## Ga5P4As (space group Imm2)
PBEsol results
lowest ω_opt(Γ) (< 0 if imaginary): 69.75 cm^-1
relative permittivity ε_r (electronic contribution, averaged over directions): 11.20
orientation-averaged linear thermal expansion coefficient α_L(300 K): 4.767 ×10⁻⁶ K⁻¹
mode-averaged Grüneisen parameter at T = 300 K: 0.653
heat capacity C_p at 300 K: 221.8 J/(mol K)
entropy at 298.15 K: 279.1 J/(mol K)

## CrB-type VB (space group Cmcm)
PBEsol results
lowest ω_opt(Γ) (< 0 if imaginary): 291.1 cm^-1
orientation-averaged linear thermal expansion coefficient α_L(300 K): 4.900 ×10⁻⁶ K⁻¹
mode-averaged Grüneisen parameter at T = 300 K: 1.368
heat capacity C_p at 300 K: 33.30 J/(mol K)
entropy at 298.15 K: 23.44 J/(mol K)
expt.: heat capacity 36.02 J/(mol K) (298 K), standard entropy 28 J/(mol K) (298 K)

## tetragonal BaMoO4 (space group I41/amd)
PET-OMAD-S (machine-learned potential) results
lowest ω_opt(Γ) (< 0 if imaginary): 59.82 cm^-1
orientation-averaged linear thermal expansion coefficient α_L(300 K): 6.450 ×10⁻⁶ K⁻¹
mode-averaged Grüneisen parameter at T = 300 K: 0.591
heat capacity C_p at 300 K: 117.78 J/(mol K)
entropy at 298.15 K: 160.56 J/(mol K)
expt.: BaMoO4 (I41/a): linear thermal expansion coefficient 8.53 10⁻⁶/K (powder, 298 to 1273 K, high-temperature X-ray diffraction), heat capacity 114.7 J/(mol K) (298 K); BaMoO4 (scheelite, tetragonal, I41/a): standard entropy 160.4 J/(mol K) (powder, 298 K, integration of relaxation calorimetry data)

## 4H-CSi, initial symmetry P63mc
PBEsol results
lowest ω_opt(Γ) (< 0 if imaginary): 188.7 cm^-1
orientation-averaged linear thermal expansion coefficient α_L(300 K): 2.284 ×10⁻⁶ K⁻¹
in-plane (⊥ c) coefficient of linear thermal expansion at 300 K: 2.242 ×10⁻⁶ K⁻¹
linear expansion coefficient α_∥c at 300 K: 2.369 ×10⁻⁶ K⁻¹
mode-averaged Grüneisen parameter at T = 300 K: 0.694
heat capacity C_p at 300 K: 27.32 J/(mol K)
expt.: linear thermal expansion coefficient 4 10⁻⁶/K (4H), linear thermal expansion coefficient 4.2 10⁻⁶/K (4H, in the basal plane), linear thermal expansion coefficient 4.68 10⁻⁶/K (4H, along c), heat capacity 27.6 J/(mol K) (4H, 298 K); CSi (phase not stated): Grüneisen parameter 0.76 (high-temperature value, thermal expansion)

## Sc3Te (space group Cmcm)
PBEsol results
lowest ω_opt(Γ) (< 0 if imaginary): 80.99 cm^-1
orientation-averaged linear thermal expansion coefficient α_L(300 K): 12.55 ×10⁻⁶ K⁻¹
mode-averaged Grüneisen parameter at T = 300 K: 1.496
heat capacity C_p at 300 K: 99.16 J/(mol K)
entropy at 298.15 K: 137.24 J/(mol K)

## orthorhombic GeLa (space group Pnma)
PET-OMAD-S (machine-learned potential) results
lowest ω_opt(Γ) (< 0 if imaginary): 69.12 cm^-1
orientation-averaged linear thermal expansion coefficient α_L(300 K): 16.48 ×10⁻⁶ K⁻¹
mode-averaged Grüneisen parameter at T = 300 K: 1.936
heat capacity C_p at 300 K: 50.10 J/(mol K)
entropy at 298.15 K: 85.84 J/(mol K)

## rhombohedral HfO3Sn (space group R3m)
r2SCAN results
lowest ω_opt(Γ) (< 0 if imaginary): 130.8 cm^-1
mode-averaged Grüneisen parameter at T = 300 K: 0.464
heat capacity C_p at 300 K: 102.40 J/(mol K)
entropy at 298.15 K: 123.35 J/(mol K)

## B11 AuTi (space group P4/nmm)
PET-OMAD-S (machine-learned potential) results
lowest ω_opt(Γ) (< 0 if imaginary): 106.2 cm^-1
orientation-averaged linear thermal expansion coefficient α_L(300 K): 10.19 ×10⁻⁶ K⁻¹
mode-averaged Grüneisen parameter at T = 300 K: 1.927
heat capacity C_p at 300 K: 47.76 J/(mol K)
entropy at 298.15 K: 69.32 J/(mol K)

## rhombohedral La2O3 (space group R-3c)
PBEsol results
lowest ω_opt(Γ) (< 0 if imaginary): 113.7 cm^-1
orientation-averaged linear thermal expansion coefficient α_L(300 K): 7.551 ×10⁻⁶ K⁻¹
mode-averaged Grüneisen parameter at T = 300 K: 1.025
heat capacity C_p at 300 K: 109.70 J/(mol K)
entropy at 298.15 K: 132.10 J/(mol K)
expt.: La2O3 (P-3m1): linear thermal expansion coefficient 12 10⁻⁶/K (298 to 1273 K), heat capacity 108.8 J/(mol K) (298.15 K, evaluated compilation), standard entropy 128.1 J/(mol K) (298 K)

## cubic CaCdCuLa (space group F-43m)
PET-OMAD-S (machine-learned potential) results
lowest ω_opt(Γ) (< 0 if imaginary): 66.94 cm^-1
orientation-averaged linear thermal expansion coefficient α_L(300 K): 15.23 ×10⁻⁶ K⁻¹
mode-averaged Grüneisen parameter at T = 300 K: 1.392
heat capacity C_p at 300 K: 99.44 J/(mol K)
entropy at 298.15 K: 183.80 J/(mol K)

## monoclinic AlInS2 (space group Cc)
PBEsol results
lowest ω_opt(Γ) (< 0 if imaginary): 16.67 cm^-1
relative permittivity ε_r (electronic contribution, averaged over directions): 8.888
orientation-averaged linear thermal expansion coefficient α_L(300 K): 14.88 ×10⁻⁶ K⁻¹
mode-averaged Grüneisen parameter at T = 300 K: 0.976
heat capacity C_p at 300 K: 90.32 J/(mol K)
entropy at 298.15 K: 139.44 J/(mol K)

## cooperite (PtS)
r2SCAN results
lowest ω_opt(Γ) (< 0 if imaginary): 108.0 cm^-1
orientation-averaged linear thermal expansion coefficient α_L(300 K): 4.003 ×10⁻⁶ K⁻¹
in-plane (⊥ c) coefficient of linear thermal expansion at 300 K: 3.423 ×10⁻⁶ K⁻¹
linear expansion coefficient α_∥c at 300 K: 5.165 ×10⁻⁶ K⁻¹
mode-averaged Grüneisen parameter at T = 300 K: 0.851
heat capacity C_p at 300 K: 43.32 J/(mol K)
expt.: heat capacity 43.4 J/(mol K) (298.15 K)

## trigonal As2B2GaN (space group P3m1)
r2SCAN results
lowest ω_opt(Γ) (< 0 if imaginary): 106.9 cm^-1
orientation-averaged linear thermal expansion coefficient α_L(300 K): 4.457 ×10⁻⁶ K⁻¹
in-plane (⊥ c) coefficient of linear thermal expansion at 300 K: 4.797 ×10⁻⁶ K⁻¹
linear expansion coefficient α_∥c at 300 K: 3.777 ×10⁻⁶ K⁻¹
mode-averaged Grüneisen parameter at T = 300 K: 0.889
heat capacity C_p at 300 K: 104.70 J/(mol K)

## tetragonal Al2PtTi (space group P4/mmm)
PBEsol results
lowest ω_opt(Γ) (< 0 if imaginary): 132.9 cm^-1
orientation-averaged linear thermal expansion coefficient α_L(300 K): 10.80 ×10⁻⁶ K⁻¹
mode-averaged Grüneisen parameter at T = 300 K: 2.030
heat capacity C_p at 300 K: 93.16 J/(mol K)
entropy at 298.15 K: 114.68 J/(mol K)

## tetragonal AuTa3 (space group P4/mmm)
r2SCAN results
lowest ω_opt(Γ) (< 0 if imaginary): 100.7 cm^-1
orientation-averaged linear thermal expansion coefficient α_L(300 K): 7.739 ×10⁻⁶ K⁻¹
mode-averaged Grüneisen parameter at T = 300 K: 2.075
heat capacity C_p at 300 K: 100.76 J/(mol K)
entropy at 298.15 K: 169.08 J/(mol K)

## MgNbGa2 (space group P4/mmm)
r2SCAN results
lowest ω_opt(Γ) (< 0 if imaginary): 141.3 cm^-1
orientation-averaged linear thermal expansion coefficient α_L(300 K): 13.01 ×10⁻⁶ K⁻¹
mode-averaged Grüneisen parameter at T = 300 K: 1.794
heat capacity C_p at 300 K: 96.32 J/(mol K)
entropy at 298.15 K: 127.28 J/(mol K)